Calculations on Li4CaSeI4 (P3m1) with HSE06 yield a calculated VBM–CBM gap of 4.39 eV.
With r2SCAN, we obtain for IrCu2Zn6 (P-3m1) a mean Bader basin volume V_Bader of Ir of 19.2 Å^3, a mean Bader basin volume V_Bader of Cu of 12.4 Å^3 and a mean Bader basin volume V_Bader of Zn of 12.6 Å^3.
Calculations on KCuHgBr₄ (P2₁/m) with r²SCAN+rVV10 yield an E above hull of 39 meV per atom, an atomisation energy per atom of 2.55 eV atom⁻¹, a density of 5.21 g/cc and a formation energy with SOC of -0.870 eV atom⁻¹.
Calculations on C15H12Br2O (Cc) with r²SCAN+rVV10 yield an E above hull of 183 meV per atom, an atomisation energy per atom of 5.04 eV atom⁻¹ and a density of 1.83 g/cc.
Calculations on AgHg₂InTe₄ (I4̄2m) with r²SCAN+rVV10 yield a vibrational contribution to the free energy at 50 K of 14 meV per atom, a vibrational contribution to the free energy at 100 K of 4 meV per atom, a vibrational contribution to the free energy at 200 K of -31 meV per atom, a vibrational contribution to the free energy at 298 K of -79 meV per atom, a vibrational contribution to the free energy at 600 K of -268 meV per atom and a vibrational contribution to the free energy at 1000 K of -579 meV per atom.
Calculations on a-Ge₅As₂₃Se₇₂ (at.%) with r²SCAN with HSE06's shift (remark: a learned potential made the glass; this method failed a lab check: Tauc gap, between like materials) yield a calculated Tauc gap of 1.576 eV.
With r2SCAN, we obtain for Y₃RhPt₂ZnSn₂ (Amm2) a mean atomic volume of 20.7 Å³ per atom.
Calculations on Ta₂MoZn (P4/mmm) with r2SCAN yield an EFG V_zz (Ta) of -3.86 ×10²¹ V/m², an asymmetry parameter of the electric field gradient at Ta of 0.00, an abs(C_Q) for Ta of 296 MHz, a highest nuclear quadrupole resonance frequency of tantalum of 63.4 MHz, an EFG V_zz (Mo) of 3.93 ×10²¹ V/m² and an asymmetry parameter of the electric field gradient at Mo of 0.00.
With r²SCAN+U, we obtain for Mn2O3 (Pbca) a largest local moment of 3.43 μ_B, a μ_0M_s of 1.76 T and an E(lowest non-FM order) − E(FM) of 10 meV per magnetic atom. Measurements on it find an ordered moment of 3.5 μB (for Mn, 2 K, neutron powder diffraction).
With HSE06 + spin-orbit coupling, we obtain for electron transport in CdAl₄P₄Se (R3m) a thermopower at 300 K for a doping level of 1e+18 cm⁻³ of -471 uV/K, a thermopower at 300 K for a doping level of 1e+19 cm⁻³ of -277 uV/K, a thermopower at 300 K for a doping level of 1e+20 cm⁻³ of -110 uV/K and a thermopower at 300 K for a doping level of 1e+21 cm⁻³ of -22 uV/K.
Calculations on Sr(N3)Br (P21/m) with r2SCAN yield a ΔE(VB1–VB2) of 0.00 eV.
With LAK, we obtain for Sn₃C₂Ge (Imm2) (remark: doubtful: it includes the strain energy of another functional's geometry) a formation energy per atom of 0.70 eV atom⁻¹.
With r2SCAN, we obtain for MgRh₃(SO₄)₆ (R3) an occupation n_4d per Rh atom of 7.1, an occupied Rh 4d band centre relative to E_F of -2.37 eV, an occupation n_3p per S atom of 1.2, an occupied S 3p band centre relative to E_F of -7.26 eV, an occupation n_2p per O atom of 4.8 and an occupied O 2p band centre relative to E_F of -4.10 eV.
With RPA+ on r²SCAN's orbitals, we obtain for interstitial F (Fᵢ) diffusion in LaAlO₃ (rhombohedral, 1+ charge state) (remark: r2SCAN's barrier changed by +0.34 eV from the smaller supercell to the larger, so it may not be converged in the cell's size; At the highest saddle the closed shell isn't the lowest electronic state; this method missed its lab check) a migration energy barrier E_m within the (0 0 1) plane of 2.62 eV.
Calculations on Cs₃Tl₂AgBr₉ (P3̄m1) with r²SCAN+rVV10 yield a formation energy per atom of -1.25 eV atom⁻¹.
Calculations on ZnIn₂Se₄ (P4̄2m) with r²SCAN+rVV10 yield an average vibrational frequency of the zinc atoms of 142 cm-1, an average vibrational frequency of the indium atoms of 126 cm-1 and an average vibrational frequency of the selenium atoms of 148 cm-1.
With r2SCAN, we obtain for YPt₂GaGe (P4/nmm) an unscreened plasma frequency of 4.79 eV, a Fermi-surface rms average of v_F of 5.67 ×10⁵ m/s, a bulk resistivity × electron mean free path of 12.7 ×10⁻¹⁶ Ω m², a ħω_p,min of 3.55 eV, a largest principal value of ω_p of 5.30 eV and a ρ × λ (best axis) of 10.1 ×10⁻¹⁶ Ω m².
With r2SCAN, we obtain for TiTa4 (R-3m) a μ_0M_s of 0.063 T and a spin polarization P at the Fermi energy of 4 %.
With r2SCAN, we obtain for Ti₂RhPt (P4/mmm) an occupation n_3d per Ti atom of 2.8, an occupied Ti 3d band centre relative to E_F of -2.21 eV, an occupation n_4d per Rh atom of 8.3, an occupied Rh 4d band centre relative to E_F of -3.06 eV, an occupation n_5d per Pt atom of 8.9 and an occupied Pt 5d band centre relative to E_F of -4.28 eV.
Calculations on Y₂Ni₄InGe₃ (P4̄m2) with r2SCAN yield a ρλ product along the least favorable axis of 17.9 ×10⁻¹⁶ Ω m².
Calculations on NaBa₄B₁₀O₁₈ClF₂ (P2₁/c) with r2SCAN yield a calculated minimum direct band gap of 5.71 eV.
Calculations on Li₄Ba₂SrP₄ (Immm) with r2SCAN yield an EFG V_zz (Li) of 0.081 ×10²¹ V/m², an asymmetry parameter of the electric field gradient at Li of 0.40, an abs(C_Q) for Li of 0.079 MHz, a highest nuclear quadrupole resonance frequency of lithium of 0.040 MHz, an EFG V_zz (Ba) of 4.66 ×10²¹ V/m² and an asymmetry parameter of the electric field gradient at Ba of 0.67.
Calculations on BaV₂O₅ (Pmmn) with r²SCAN+U yield an average partial charge on barium by Bader partitioning of 1.65 e, an average partial charge on vanadium by Bader partitioning of 2.12 e and an average partial charge on oxygen by Bader partitioning of -1.18 e.
Calculations on La₂NiCu₃Ga₄ (P4̄m2) with r2SCAN yield an elastic stiffness constant C11 of 156 GPa, an elastic stiffness constant C13 of 82.1 GPa, an elastic stiffness constant C33 of 111 GPa and an elastic stiffness constant C66 of 23.5 GPa.
Calculations on the ZrNi₃/GaSb(110) interface with r²SCAN with HSE06 band edges (remark: this method failed its lab check) yield a Schottky barrier Φ_n of 0.26 eV and a Schottky barrier Φ_p of 0.28 eV.
With r2SCAN, we obtain for Tb₂Cu(SO₄)₂(OH)₄ (P2₁/c) (remark: 4f levels left out) an E above hull of 0.0 meV per atom, a density of 4.80 g/cc and a total mag. moment w/o 4f contribution of 0.00 μB per formula unit.
With r2SCAN, we obtain for CaEu₂TaO₆ (P2₁/c) a magnetization M of 0.00 μB/atom.
Calculations on Zn₂InTeO₆ (C2/c) with r²SCAN shifted to the HSE06 gap yield a calculated blueshift of the absorption onset from the bandgap of 0.29 eV, a photon energy at which the direct absorption coefficient reaches 10 μm⁻¹ of 1.19 eV, a direct contribution to the absorption coefficient at 589 nm of 0.39 per μm and a maximum theoretical PV efficiency for a 0.5-micrometer-thick absorber (direct absorption only) of 14.9 %.
With PBEsol, we obtain for LiCdPS₄ (I4̄) a lowest ω_opt(Γ) (< 0 if imaginary) of 56.27 cm-1, a relative permittivity ε_r (electronic contribution, averaged over directions) of 4.827, an isotropically averaged refractive index n(λ → ∞) of 2.197 and an extraordinary minus ordinary refractive index of 0.015.
Calculations on Mg (I4/mmm) with r2SCAN yield an EFG V_zz (Mg) of -0.13 ×10²¹ V/m², an asymmetry parameter of the electric field gradient at Mg of 0.00, an abs(C_Q) for Mg of 0.622 MHz and a highest nuclear quadrupole resonance frequency of magnesium of 0.187 MHz. When Mg (P63/mmc) is measured, the quadrupole coupling is 0.324 MHz (for Mg, for ²⁵Mg, at 4.2 K, by nuclear magnetic resonance, on a polycrystal).
With r²SCAN+rVV10 shifted to the HSE06 gap, we obtain for Cs₂SnICl₃ (I4mm) a calculated blueshift of the absorption onset from the bandgap of 0.00 eV, a photon energy at which the direct absorption coefficient reaches 10 μm⁻¹ of 3.06 eV, a direct contribution to the absorption coefficient at 589 nm of 4.6 per μm and a maximum theoretical PV efficiency for a 0.5-micrometer-thick absorber (direct absorption only) of 21.6 %.
Calculations on In₄Sn₂SeS (I4̄) with WC (remark: doubtful: it includes the strain energy of another functional's geometry) yield a formation energy per atom of -0.18 eV atom⁻¹.